First-principles data

| Crystal | Symmetry | Case | Functional | Remark | Result | experiment |
|---|---|---|---|---|---|---|
| a-Mo<sub>59</sub>Nb<sub>25</sub>Ti<sub>16</sub> | - | - | DFT (r2SCAN) | a learned potential made the glass; some cells are partly ordered | harmonic heat capacity (500 K) 0.279 J/(g K); harmonic heat capacity (600 K) 0.281 J/(g K) | - |
| LaMnC | P4/nmm, #129 | - | r2SCAN+rVV10 | - | density 6.55 g/cm³; energy above competing phases 50 meV/atom; cohesive energy 5.32 eV/atom; states at Fermi level 0.65 per eV per atom | - |
| BaBiCr<sub>2</sub>O<sub>8</sub> | C2/m, #12 | - | r2SCAN+U | - | density 4.51 g/cm³ | - |
| La<sub>3</sub>BiO<sub>3</sub> | C2/m, #12 | temp. 600 K | DFT (r2SCAN) | - | cubic forces at classical thermal displacements percent of harmonic 23; four phonon percent of heat carrying phonons scattering 12; tunnelling percent of conductivity 23 | - |
| BiCdS2Br | C2/m | - | DFT (r2SCAN) | - | hole mass (along b) 0.92 m_e; hole mass (at 4° from the normal to the bc plane) 1.0 m_e; hole mass (at 4° from c) 1.8 m_e | - |
| platinum tetrafluoride (PtF<sub>4</sub>) | Fdd2, #43 | - | DFT (r2SCAN) | - | lowest optical phonon at the zone centre (negative if imaginary) 79.27 cm⁻¹; mean electronic relative permittivity 3.615; long-wavelength refractive index (mean over directions) 1.901 | - |
| BaBi<sub>2</sub>Mo<sub>4</sub>O<sub>16</sub> | C2/c, #15 | - | hybrid DFT (HSE06) | - | computed least direct gap 4.06 eV; computed band gap with spin-orbit coupling 3.74 eV; computed least direct gap with spin-orbit coupling 3.74 eV | - |
| Sc<sub>8</sub>Ni<sub>2</sub>Rh | C2/m, #12 | - | DFT (r2SCAN) | - | interband ε2 (3 eV) 15; interband ε2 (5 eV) 6.5 | - |
| Ag<sub>2</sub>Sn<sub>3</sub>Se<sub>6</sub> | C2/m, #12 | - | DFT (r2SCAN) | - | field gradient Vzz (Ag) 0.44 ×10²¹ V/m²; field gradient's asymmetry (Ag) 0.78 | - |
| PdCuIn<sub>4</sub> | I422, #97 | - | DFT (r2SCAN) | - | density of states within about 0.4 eV of the Fermi level 0.375 states/eV per atom | - |
| inverse Heusler Fe<sub>2</sub>CoGa | - | - | revTPSS | - | volume 11 Å³/atom | Fe2CoGa (Fm-3m): volume 11.99 Å³/atom (diffraction) |
| Ba2Mg7F18 | P-1 | - | DFT (r2SCAN) | - | elastic constant (C24) -6.1 GPa; elastic constant (C25) 1.7 GPa; elastic constant (C26) -6.3 GPa; elastic constant (C34) 2.6 GPa; elastic constant (C35) -5.7 GPa; elastic constant (C36) 2.2 GPa | - |
| Au<sub>2</sub>SbTe<sub>2</sub> | P-3m1, #164 | Sb-121 Moessbauer spectrometry | r2SCAN+rVV10 | - | isomer shift against InSb (Sb) -2.40 mm/s; quadrupole coupling (Sb) -1.62 mm/s; field gradient Vzz (Sb) 3.70 ×10²¹ V/m²; field gradient's asymmetry (Sb) 0.00 | - |
| Sr<sub>2</sub>MnTiO<sub>5</sub> | Ima2, #46 | - | hybrid DFT (HSE06) | - | computed least direct gap 1.98 eV | - |
| Nb<sub>4</sub>C<sub>2</sub>SbP | P-6m2, #187 | - | DFT (r2SCAN) | - | bulk modulus 203 GPa | - |
| Sc<sub>4</sub>Ru<sub>2</sub>PtSn | R-3m, #166 | - | DFT (r2SCAN) | - | plasma frequency 3.55 eV; rms Fermi velocity 4.75 ×10⁵ m/s; resistivity times mean free path 19.6 ×10⁻¹⁶ Ω m²; lowest plasma frequency 3.51 eV; highest plasma frequency 3.57 eV; resistivity times mean free path along best axis 19.6 ×10⁻¹⁶ Ω m² | - |
| Ca<sub>2</sub>YAgSe<sub>4</sub> | P2/m, #10 | - | SCAN | - | volume 25 Å³/atom | - |
| Ba<sub>3</sub>YIr<sub>2</sub>O<sub>9</sub> | P-3m1, #164 | - | DFT (r2SCAN) | - | computed band gap with spin-orbit coupling 0.00 eV | - |
| Bi<sub>2</sub>Ge<sub>3</sub>O<sub>9</sub> | P6<sub>3</sub>/m, #176 | lead-for-bismuth substitution (Pb<sub>Bi</sub>), at the chemical potential limit most favorable to the defect | r2SCAN with HSE06 band edges | - | formation energy with Fermi level at valence band top (charge +1) 0.74 eV; formation energy with Fermi level at valence band top (charge 0) 1.40 eV; formation energy with Fermi level at valence band top (charge -1) 2.62 eV | - |
| AgCuCdSiTe<sub>4</sub> | I-4, #82 | silver vacancy (V<sub>Ag</sub>), at the chemical potential limit most favorable to the defect | r2SCAN+rVV10 with HSE06 band edges | - | formation energy with Fermi level in mid gap -0.07 eV | - |
| NiWN<sub>2</sub> | P6<sub>3</sub>/mmc, #194 | - | DFT (r2SCAN) | with spin-orbit coupling | energy above competing phases 31 meV/atom | - |
| 4H-SiC/Al<sub>0.5</sub>Y<sub>0.5</sub>O<sub>0.91</sub>N<sub>0.39</sub> interface | - | - | r2SCAN with hybrid band edges | a learned potential made the glass; this method failed a lab check: barrier for electrons | electron barrier 0.348 eV | - |
| strontium zinc oxide (SrZnO<sub>2</sub>) | Pnma, #62 | free holes | HSE06 with spin–orbit coupling | - | highest power factor over relaxation time (300 K) 17 ×10¹⁰ W/(m K² s); highest power factor over relaxation time (600 K) 35 ×10¹⁰ W/(m K² s); highest power factor over relaxation time (900 K) 50 ×10¹⁰ W/(m K² s) | - |
| terbium on top of Ga<sub>2</sub>AsSb(001) | - | - | r2SCAN with HSE06 band edges | this method failed a lab check: a barrier's change between two contacts on one III–V crystal; this method failed a lab check: a barrier's change between two nitrides or other such compounds on Si or Ge; 4f levels left out | electron barrier -0.239 eV; hole barrier 0.650 eV | - |